DFT (r2SCAN) gives rhombohedral Pt9Y2Ca in R-3m a V/N of 18.4 A^3/atom. PET-OMat-S (machine-learned potential) gives rhombohedral Ag3KRb2Sb2 in R-3m (+2% biaxial strain parallel to (10-10)) a V/N of 35.3 A^3/atom. DFT (r2SCAN) predicts that Ba3In2Ga2 in C2/m has a V/N of 35.3 A^3/atom. PET-MAD-S 1.6 (machine-learned potential) predicts that La2Ir4GePb3 in P-4m2 has a V/N of 22.2 A^3/atom. Experiment gives CdO (Fm-3m) a volume of 12.94 Å³/atom (diffraction). DFT (PBEsol) predicts that rock salt cadmium oxide has a V/N of 13.0 A^3/atom. DFT (r2SCAN) predicts that orthorhombic Cu3PdBa2 in Fmmm has a V/N of 24.8 A^3/atom. EAM (force field) gives tetragonal NiCo5Fe2 in I4/mmm a V/N of 11.2 A^3/atom. DFT (PBEsol) gives orthorhombic AlAuSeTe in I212121 a V/N of 26.6 A^3/atom. DFT (r2SCAN) gives hexagonal PtSrO3 in P6322 a V/N of 15.4 A^3/atom. DFT (r2SCAN) gives orthorhombic Ga3CuHf4 in Pmm2 a V/N of 18.2 A^3/atom. SevenNet-l3i5 (machine-learned potential) predicts that Ru4CuAl3 in R-3m has a V/N of 13.5 A^3/atom. DFT (r2SCAN) gives Ti6TlSb in Amm2 (no spin) a V/N of 17.9 A^3/atom. DFT (r2SCAN) predicts that hexagonal lithium scandate (LiScO2) in P63/mmc has a V/N of 10.0 A^3/atom. In experiments on La2O3 (Ia-3), the volume is 18.62 Å³/atom (diffraction). DFT (r2SCAN) predicts that La2O3 in C2/m has a V/N of 17.9 A^3/atom. DFT (r2SCAN) predicts that monoclinic Ta2O7C in P21/c has a V/N of 11.6 A^3/atom. DFT (r2SCAN) gives Ag3Zn2In in Pmmn a V/N of 17.2 A^3/atom.